| Crystal | Symmetry | System | measured | Theory | Result |
|---|---|---|---|---|---|
| intermetallic MnAu2Zn6 | C2/m, No. 12 | - | - | r2SCAN | convex hull distance ΔE_hull 52 meV/atom; energy of cohesion 2.23 eV/atom; Fermi-level density of states 0.30 per eV per atom; unrenormalized Sommerfeld coefficient γ0 6.39 mJ/(mol K²); D_calc 10.38 g/cc; formation energy with SOC -0.145 eV/atom |
| Ag4(SO4)Te | P213, No. 198 | - | - | r2SCAN | entropy of lattice vibrations at 50 K 67 J/(mol K); entropy of lattice vibrations at 100 K 151 J/(mol K); entropy of lattice vibrations at 200 K 264 J/(mol K); entropy of lattice vibrations at 298 K 340 J/(mol K); entropy of lattice vibrations at 600 K 491 J/(mol K); entropy of lattice vibrations at 1000 K 612 J/(mol K) |
| intermetallic NbW3 | Immm, No. 71 | - | - | PBEsol+DMFT | Sommerfeld coefficient 3.544 mJ/(mol K²) |
| intermetallic MoNiAg2Al6 | Amm2, No. 38 | - | - | PBEsol+DMFT | Sommerfeld coefficient 6.59 mJ/(mol K²) |
| rutile NbO2 | P42/mnm, No. 136 | - | - | PBEsol+DMFT | Sommerfeld coefficient 4.227 mJ/(mol K²) |
| scheelite-type YAsO4 | I41/a, No. 88 | - | bulk modulus = 149 GPa (powder, 295 K, synchrotron XRD in a diamond-anvil cell); YAsO4 (I41/amd): heat capacity = 120.75 J/(mol K) (single crystal, 298.15 K) | first-order quasi-harmonic phonons in HSE06 (with r2SCAN's k-mesh correction) | average linear thermal expansion coefficient at room temperature (HSE06) 7.1 ×10⁻⁶ K⁻¹; HSE06 mean CLTE, 300 K to 1000 K 8.4 ×10⁻⁶ K⁻¹; HSE06 Grüneisen parameter γ at room temperature 1.25; thermal pressure coefficient γV at room temperature calculated with HSE06 3.20 MPa/K; Reuss bulk modulus BR at room temperature (HSE06) 147.0 GPa; constant-pressure heat capacity Cp at room temperature (HSE06) 108.6 J/(mol K) |
| Hf3Mn3Ge2Si | P-62m | - | - | r2SCAN | convex hull distance ΔE_hull 0.0 meV/atom; energy of cohesion 5.25 eV/atom; Fermi-level density of states 0.36 per eV per atom; unrenormalized Sommerfeld coefficient γ0 7.56 mJ/(mol K²); D_calc 9.96 g/cc; formation energy with SOC -0.676 eV/atom |
| AuAsO4 | C2/c, No. 15 | - | - | harmonic phonons in HSE06 (as a correction to r2SCAN's) | first phononic band gap edge ratio ω_top/ω_bottom from HSE06 (1 when there is no gap) 1.24; zero-point vibrational energy calculated with HSE06 77.1 meV/atom; HSE06 vibrational entropy S_vib at 298 K 121.2 J/(mol K); harmonic vibrational specific heat Cv at T = 298 K calculated with HSE06 105.6 J/(mol K) |
| Fe2PdAl3 | P-3m1 | - | - | PBEsol+DMFT | Sommerfeld coefficient 7.746 mJ/(mol K²) |
| ordered NiSi0.5Ge0.5 | P21, No. 4 | - | - | PBEsol+DMFT | Sommerfeld coefficient 1.348 mJ/(mol K²) |
| intermetallic TaRuPd4 | F-43m, No. 216 | - | - | PBEsol+DMFT | Sommerfeld coefficient 51.468 mJ/(mol K²) |
| KAg2FeV2O8 | P-3 | - | - | r2SCAN+U | constant-volume heat capacity (Cv, 50 K) 77 J/(mol K); constant-volume heat capacity (Cv, 100 K) 151 J/(mol K); constant-volume heat capacity (Cv, 200 K) 234 J/(mol K); constant-volume heat capacity (Cv, 298 K) 276 J/(mol K); constant-volume heat capacity (Cv, 600 K) 323 J/(mol K); constant-volume heat capacity (Cv, 1000 K) 339 J/(mol K) |
| Ca4Al6O12Te | I-43m, No. 217 | - | - | r2SCAN, harmonic | r2SCAN ratio of the top to the bottom of the first phonon gap (1 if gapless) 1.09; r2SCAN zero-point vibrational energy 77.0 meV/atom; r2SCAN vibrational entropy at 298 K 444 J/(mol K) |
| rhodium zirconium telluride RhZrTe4 | Pmn21, No. 31 | - | - | PET-MAD, harmonic, at constant volume, on a structure that the potential relaxed and DFT didn't | MLIP harmonic CV(298 K) 144.6 J/(mol K) |
| calcium palladium germanide Ca3Pd2Ge4 | C2/m, No. 12 | - | - | r2SCAN | convex hull distance ΔE_hull 48 meV/atom; energy of cohesion 4.06 eV/atom; Fermi-level density of states 0.42 per eV per atom; unrenormalized Sommerfeld coefficient γ0 8.91 mJ/(mol K²); D_calc 5.47 g/cc |
| intermetallic Nb6NiPd | I4/mmm, No. 139 | - | - | r2SCAN | convex hull distance ΔE_hull 109 meV/atom; energy of cohesion 5.97 eV/atom; Fermi-level density of states 1.02 per eV per atom; unrenormalized Sommerfeld coefficient γ0 19.28 mJ/(mol K²); D_calc 8.95 g/cc |
| intermetallic CoNiAgIr | Pmm2, No. 25 | +0.5% uniaxial strain parallel to [010] | - | PBEsol+DMFT | Sommerfeld coefficient 63.04 mJ/(mol K²) |
| manganese boride Mn3B4 | Immm, No. 71 | - | - | PBEsol+DMFT | Sommerfeld coefficient 104.93 mJ/(mol K²) |
| intermetallic La2CuGa3 | P-6m2, No. 187 | - | - | r2SCAN | convex hull distance ΔE_hull 27 meV/atom; energy of cohesion 4.02 eV/atom; Fermi-level density of states 0.74 per eV per atom; unrenormalized Sommerfeld coefficient γ0 10.44 mJ/(mol K²); D_calc 6.55 g/cc |
| intermetallic ZrTiMoPt | F-43m, No. 216 | - | - | r2SCAN | convex hull distance ΔE_hull 88 meV/atom; energy of cohesion 6.02 eV/atom; Fermi-level density of states 0.43 per eV per atom; unrenormalized Sommerfeld coefficient γ0 4.04 mJ/(mol K²); D_calc 10.61 g/cc; formation energy with SOC -0.605 eV/atom |
| bismuth manganese palladium oxide Bi2MnPd3O8 | P-1, No. 2 | - | - | r2SCAN+U | convex hull distance ΔE_hull 0.0 meV/atom; Fermi-level density of states 0.26 per eV per atom; unrenormalized Sommerfeld coefficient γ0 8.5 mJ/(mol K²); D_calc 8.65 g/cc; formation energy with SOC -1.135 eV/atom |
| lanthanum manganese scandium sulfide La2MnScS5 | Cmc21, No. 36 | - | - | r2SCAN | convex hull distance ΔE_hull 33 meV/atom; energy of cohesion 5.44 eV/atom; Fermi-level density of states 0.44 per eV per atom; unrenormalized Sommerfeld coefficient γ0 9.27 mJ/(mol K²); D_calc 4.57 g/cc |
| calcium tungsten oxide CaWO4 | I41/amd, No. 141 | - | CaWO4 (I41/a): standard entropy = 126.4 J/(mol K) (298.15 K, evaluated compilation); CaWO4 (scheelite, I41/a): linear thermal expansion coefficient = 14.1 10⁻⁶/K (polycrystal, 298 to 1123 K, dilatometry); CaWO4 (tetragonal, I41/a): Grüneisen parameter = 1.248 (293 K, Hill average of single-crystal elastic constants), heat capacity = 113.3 J/(mol K) (293 K) | r2SCAN | lowest zone-center optical phonon frequency (negative if imaginary) 69.89 cm⁻¹; mean linear thermal expansivity at room temperature 7.061 ×10⁻⁶ K⁻¹; Grüneisen parameter at room temperature 0.826; isobaric heat capacity Cp at room temperature 114.66 J/(mol K); entropy at 298.15 K 139.08 J/(mol K) |
| USnTe | P4/nmm | - | density = 9.7 g/cm³ (tetragonal, calculated from X-ray cell) | r2SCAN+rVV10 | convex hull distance ΔE_hull 0.0 meV/atom; energy of cohesion 4.74 eV/atom; Fermi-level density of states 0.94 per eV per atom; unrenormalized Sommerfeld coefficient γ0 6.66 mJ/(mol K²); D_calc 9.47 g/cc; formation energy with SOC -0.739 eV/atom |